Calculated properties

Crystal  Space group  System  Theory  Remark  Result  experimental value
weberite Ca2Sb2O7  -  -  r²SCAN  -  elastic constant (C44) 100 GPa; elastic constant (C55) 84.6 GPa; elastic constant (C66) 110 GPa  -
demicheleite-(I) (BiSI)  -  -  r2SCAN+rVV10  -  band centre from the valence band top (filled shells, I 5p) -1.37 eV  -
trigonal Cs3BaPb2Cl9  P-3m1  -  r²SCAN  -  r2SCAN gap without the coupling 3.74 eV  -
cubic MgPuF6  Fm-3m  -  r2SCAN shifted to the HSE06 gap  -  onset of direct absorption at 10 per μm 7.73 eV; direct absorption at 589 nm 0.00 per μm; efficiency of an ideal solar cell 0.5 μm thick by direct absorption 0.1 %  -
orthorhombic Mo2NiPt  Pmmn  -  r²SCAN  -  reflectance (450 nm) 62 %; reflectance (550 nm) 60 %; reflectance (633 nm) 59 %; reflectance (650 nm) 60 %  -
monoclinic Ba2AlMoO6  C2/m  -  r2SCAN+U  -  electron effective mass 6.60 m_e  -
3R-WS2  R3m  -  rev-vdW-DF2  -  volume 18 Å³/atom  volume = 17.74 Å³/atom (diffraction)
monoclinic NaFe(SeO4)2  C2/m  -  r2SCAN+U  -  field gradient Vzz (Na) -0.90 ×10²¹ V/m²; field gradient's asymmetry (Na) 0.72; quadrupole coupling size (Na) 2.27 MHz; highest NQR line (Na) 1.23 MHz; field gradient Vzz (Fe) -2.68 ×10²¹ V/m²; field gradient's asymmetry (Fe) 0.78  -
trigonal Cs3TlTe2O8  P-3m1  -  r²SCAN  -  energy above hull 23 meV/atom; cohesive energy 3.62 eV/atom; density 5.13 g/cm³; formation energy with spin-orbit coupling -1.355 eV/atom  -
2H-CuAlO2  P63/mmc  interstitial O  r2SCAN with HSE06 band edges  further charges may be stable  emission width at 300 K (hole capture at charge -1) 0.44 eV  -
orthorhombic MgGeAs2  Pna2_1  -  HSE  -  calculated band gap 1.6 eV  -
hexagonal Rh3SbTe2(0001) surface  P6_3/mmc  -  RPBE  -  adsorption energy of H by RPBE 0.03 eV  -
tetragonal Mg2ZrRh4Ge  P4/mmm  -  r²SCAN  -  shear modulus 68.7 GPa; Young's modulus 182 GPa; Poisson ratio 0.32; density 8.65 g/cm³; hydrostatic bulk modulus 171 GPa; universal anisotropy index 0.49  -
monoclinic TlHgPF6  Cm  -  HSE  -  calculated least direct gap 3.95 eV; calculated band gap with spin-orbit coupling 2.49 eV; calculated least direct gap with spin-orbit coupling 3.39 eV  -
La3Mg2Zn  Cmmm  -  r²SCAN  -  calculated band gap 0.0 eV  -
monoclinic Sc8Co2Al  C2/m  -  r²SCAN  -  states at the Fermi level per eV per atom of its element (Sc 3d) 0.84; states at the Fermi level per eV per atom of its element (Co 3d) 0.39; states at the Fermi level per eV per atom of its element (Al 3p) 0.27  -
hexagonal Y6FeBi2  P-62m  -  r²SCAN  -  density 6.52 g/cm³; energy above competing phases 8 meV/atom; cohesive energy 4.28 eV/atom; states at Fermi level 0.62 per eV per atom  -
monoclinic LaY3Se6  P2_1/m  -  r2SCAN+rVV10  -  electron effective mass 0.74 m_e  -
TaS2I2  P-1  -  r2SCAN+rVV10  -  cohesive energy 4.18 eV/atom; density 5.77 g/cm³; formation energy with spin-orbit coupling -0.686 eV/atom  -
tetragonal La2MgGa7  P-4m2  -  r²SCAN  -  plasma frequency 4.19 eV; rms Fermi velocity 5.32 ×10⁵ m/s; resistivity times mean free path 16.8 ×10⁻¹⁶ Ω m²; lowest plasma frequency 4.10 eV; highest plasma frequency 4.22 eV; resistivity times mean free path along best axis 15.4 ×10⁻¹⁶ Ω m²  -
thiospinel CuRh2S4  -  -  r²SCAN  -  field gradient Vzz (Cu) 0.00 ×10²¹ V/m²; field gradient Vzz (Rh) -4.79 ×10²¹ V/m²; field gradient's asymmetry (Rh) 0.00; field gradient Vzz (S) -0.65 ×10²¹ V/m²; field gradient's asymmetry (S) 0.00; quadrupole coupling size (S) 1.09 MHz  -
cubic Sc2O3  Ia-3  -  HSE  -  calculated band gap 5.7 eV  band gap = 6.3 eV
amorphous Al80Mg14Zr6 oxide  -  -  r2SCAN+rVV10  a learned potential made the glass  density 3.29 g/cm³  -
orthorhombic Hf4CuGa3  Pmm2  -  r²SCAN  -  interband ε2 (0.5 eV) 46; interband ε2 (0.75 eV) 40; interband ε2 (1 eV) 29; interband ε2 (1.25 eV) 24; interband ε2 (1.5 eV) 18; interband ε2 (2 eV) 11  -